Simulation summary

CuHg2AlSe4 [I-42m, #121] | PBEsol | atomic volume: 24.9 A^3/atom
YFe3IrAs12 [R-3] | PBEsol | atomic volume: 16.7 A^3/atom
Cu2PdSiS4 [I-42m] | r²SCAN | atomic volume: 17.9 A^3/atom
Ni12Zn3Al [P4/mmm, #123] | r²SCAN | atomic volume: 11.0 A^3/atom
InSnSb [I4mm] | SCAN+rVV10 | atomic volume: 26.8 A^3/atom
melilite-type Ca2CoSi2O7 | HSE06 | atomic volume: 12.9 A^3/atom [lab value: volume 12.80 Å³/atom (diffraction)]
Au2Al3Si5 [P21/m, #11] | r²SCAN | atomic volume: 19.3 A^3/atom
TaNi2B2 [Cmc21, #36] | r²SCAN | atomic volume: 9.7 A^3/atom
B1 cerium monosulfide | rVV10 | atomic volume: 24.0 A^3/atom [lab value: volume 24.11 Å³/atom (diffraction)]
Ag2MgSnS4 [P-4, #81] | r²SCAN | atomic volume: 30.6 A^3/atom
EuY3V4O16 [C222, #21] | r²SCAN | atomic volume: 13.4 A^3/atom
Ta5W4Cr [P4/mmm, #123] | r²SCAN | atomic volume: 16.5 A^3/atom
Nb3GaCN [P-3m1] | r²SCAN | atomic volume: 13.2 A^3/atom
MgCd2Zn2O5 [Cm, #8] | LDA | atomic volume: 13.1 A^3/atom
10H-silicon carbide [P3m1, #156] | optB86b-vdW | atomic volume: 10.5 A^3/atom [lab value: volume 10.34 Å³/atom (diffraction)]
Pb3Hg5S6Se2 [P3m1] | r2SCAN+rVV10+SOC | atomic volume: 29.2 A^3/atom